Simulation summary

At the r²SCAN+U level, Cl6CoLi2Mg in No. 146 shows a m_h* (ab plane) of 4.1 m_0 and a m_h* along c of 3.3 m_0.

According to RPBE, tetragonal zircon BiVO4 in I41/amd has a formation energy of -1.85 eV per atom.

According to r²SCAN+rVV10 with HSE06 band edges, a selenium interstitial in Se4SnZn2 in No. 82 has a ZPL (e⁻ capture at q = +1) of 1.24 eV, a relaxation energy E_rel (electron capture, initial charge +1) of 0.46 eV, an average phonon energy for electron capture in charge state +1 of 17 meV, a lower bound on the Huang–Rhys factor S for electron capture in charge state +1 of 26.3, a classical ΔE_b for nonradiative electron capture at charge +1 of 0.33 eV and a vertical emission energy for radiative electron capture by the +1 state of 0.78 eV.

According to r²SCAN shifted to the HSE06 gap, Be2K3O6Pa in No. 164 has a refractive index for 589 nm light polarised normal to the c axis of 1.73 and a refractive index at 589 nm for light polarized along c of 1.74.

At the r²SCAN+rVV10 level, Ba2S6ScU in No. 14 shows an n-type DOS effective mass of 4.3 m_0, an effective density of states in the conduction band at 300 K of 2.2e+20 cm^-3, a ΔE to next CB (same spin) of 0.00 eV, a DOS effective mass m*_DOS (holes) of 27 m_0, a N_v at 300 K of 3.5e+21 cm^-3 and an energy offset ΔE to the next same-spin valence band of 0.00 eV.

According to PBEsol+DMFT, Co3Ga in I4/mmm has a theoretical electronic band gap of 0.00 eV.

At the HSE06 level, MgP2Sn(1 1 0) in No. 122 (top layer MgP2Sn, then MgP2Sn, from the bulk band edges) shows a valence band maximum below the vacuum level of 5.84 eV.

According to r²SCAN+rVV10 shifted to the HSE06 gap, OSeSnSr in No. 62 has a static index of refraction (electronic only) of 2.55, a high-frequency dielectric constant of 6.51, a RI at 589 nm of 2.87, a birefringence in the long-wavelength limit of 0.252, a 589 nm birefringence of 0.310 and an E_onset (direct absorption, α = 1/μm) of 2.31 eV.

At the r²SCAN with HSE06 band edges level, a copper-on-indium antisite in CuIn2PS2 in No. 119 (remark: further charges may be stable) shows a N_unpaired (q = -1) of 1 and a N_unpaired (q = -2) of 0.00.

At the r2SCAN level, CaCe2N4Th(1 0 0) in No. 139 shows a vacuum work function of 1.57 eV.

According to r²SCAN + spin-orbit coupling, mobile holes (h⁺) in Ag2BInS4 in No. 82 has a maximum power factor divided by relaxation time at 300 K of 16 ×10¹⁰ W/(m K² s), a maximum power factor divided by relaxation time at 600 K of 42 ×10¹⁰ W/(m K² s) and a maximum power factor divided by relaxation time at 900 K of 55 ×10¹⁰ W/(m K² s).

At the HSE06 level, a neutral vacancy on the hafnium sublattice (site 2 of 2) in AlGa2Hf3NiRh2 in No. 8 (27-atom supercell) shows a D(E) averaged from about 0.4 eV below to about 0.4 eV above E_F of 0.459 states/eV per atom.

At the r2SCAN level, Au2U in No. 191 shows an interband imaginary permittivity ε″ at 3 eV of 13 and an interband imaginary permittivity ε″ at 5 eV of 7.3.

According to r2SCAN, GaPt2Ti in No. 59 has a main component V_zz of the EFG tensor at Ti of 0.68 ×10²¹ V/m², a (V_xx − V_yy)/V_zz at the Ti site of 0.83, a Ti quadrupolar coupling magnitude of 4.05 MHz, a max. NQR freq. (Ti) of 0.803 MHz, a main component V_zz of the EFG tensor at Ga of -2.70 ×10²¹ V/m² and a (V_xx − V_yy)/V_zz at the Ga site of 0.01.

At the PET-OMAD-S (machine-learned potential) level, AlCu2Se4Tl in No. 82 shows a lowest optical-branch frequency at the BZ center (negative for an imaginary mode) of 53.77 cm^-1, an average κ_L at 300 K of 3.369 W/mK, a basal-plane (⊥ c) lattice thermal conductivity at T = 300 K of 3.535 W/mK, a κ_L along the c axis at 300 K of 3.039 W/mK and a mean phonon thermal conductivity κ_ph at 300 K, excluding phonon-isotope scattering of 3.388 W/mK.

According to r²SCAN+SOC, AuLi3Pt2 in No. 123 (pressure: 3 GPa) has a cell volume per atom of 13.5 Å^3/atom.

According to r2SCAN, rubidium hydride in No. 194 (in the CsH lattice) has a lowest optical-branch frequency at the BZ center (negative for an imaginary mode) of 39.90 cm^-1, an average high-frequency dielectric constant of 2.538, a n_∞ (orientational average) of 1.593 and a birefringence (n_e − n_o) of 0.005.

According to r2SCAN, AlF8Mg2Na in No. 65 has a Mg quadrupolar coupling magnitude of 3.88 MHz, a max. NQR freq. (Mg) of 1.12 MHz, a main component V_zz of the EFG tensor at Al of 1.57 ×10²¹ V/m², a (V_xx − V_yy)/V_zz at the Al site of 0.16, an Al quadrupolar coupling magnitude of 5.58 MHz and a max. NQR freq. (Al) of 1.66 MHz.

According to HSE06, Ge3La3Ru2 in No. 12 (biaxially strained by +2% in the (010) plane) has a theoretical electronic band gap of 0.00 eV.

According to r2SCAN, Ca2NSbSn in No. 123 has a formation energy of -0.76 eV per atom.

At the r2SCAN level, Al2N4ScY in No. 10 shows a lattice parameter a of 5.352 Å, a lattice constant b of 3.123 Å, a c of 5.409 Å, a D_calc of 4.754 g/cm^3, a mean distance to the closest neighbouring atom of 2.147 Å and a β (conventional cell) of 109.6 °.

According to r2SCAN, FeV7 in No. 139 has a cell volume per atom of 12.8 Å^3/atom.

At the r²SCAN+rVV10 level, TiICl3 in P21/m shows a first-neighbor distance r(Ti–Cl) of 2.18 Å and a first-neighbor distance r(Ti–I) of 2.53 Å.

According to vdW-DF2, braunite (Mn7O12Si) has a formation energy of -2.12 eV per atom. Measurements on it find a formation enthalpy of -4261 kJ/mol (braunite, powder, 298.15 K, phase equilibrium with third-law analysis).

According to r2SCAN, F6K2PuRb in No. 14 has an n-type DOS effective mass of 23 m_0, an effective density of states in the conduction band at 300 K of 2.8e+21 cm^-3, a ΔE to next CB (same spin) of 0.00 eV, an energy offset to the CBM of the other spin channel of 0.42 eV, a DOS effective mass m*_DOS (holes) of 24 m_0 and a N_v at 300 K of 2.9e+21 cm^-3.

At the r2SCAN level, AlAu4Ti3 in No. 139 shows a Fermi-level DOS including spin-orbit effects of 0.44 per eV per atom.

According to r2SCAN, SmCoGe2 in Cmcm (remark: metallic, and in good metals electrons carry most of the heat) has a ratio of bulk to shear moduli (K/G) of 2.17, a longitudinal speed of sound of 4.73 km/s, a shear wave velocity of 2.53 km/s, an average speed of sound of 2.82 km/s, a θ_Debye of 321 K and a κ_ph,min of 0.79 W/mK.

At the MACE-MPA-0 (machine-learned potential) level, Pt3S8 in No. 148 (remark: doubtful: it relaxed to a cell whose proportions differ from the given one's by over 8%) shows a formation energy of -0.17 eV per atom.

According to r²SCAN+rVV10, InMnScSe3 in No. 63 has a maximum spin moment within an atomic sphere of 4.03 μB.

According to r2SCAN, ordered Hf0.5Ti0.5O2 in No. 2 has a thermal expansion coefficient along the a axis at 300 K of -3.1 10⁻⁶/K, a b-axis CTE at 300 K of 4.1 10⁻⁶/K and a c-axis CTE at 300 K of 11.6 10⁻⁶/K.

At the r²SCAN+rVV10 level, C10H6N4O5Zn in P-1 shows a shear modulus μ of 16.1 GPa, a Young's modulus of 41.8 GPa, a Poisson's ratio of 0.30, a D_calc of 2.28 g/cm^3, a bulk modulus (K) of 22.4 GPa and an elastic anisotropy index Aᵁ of 14.

At the r²SCAN+D3(BJ) level, a sheet of Mo2S3Te in P2/m (1 layer) shows a cleavage energy of 0.45 J/m².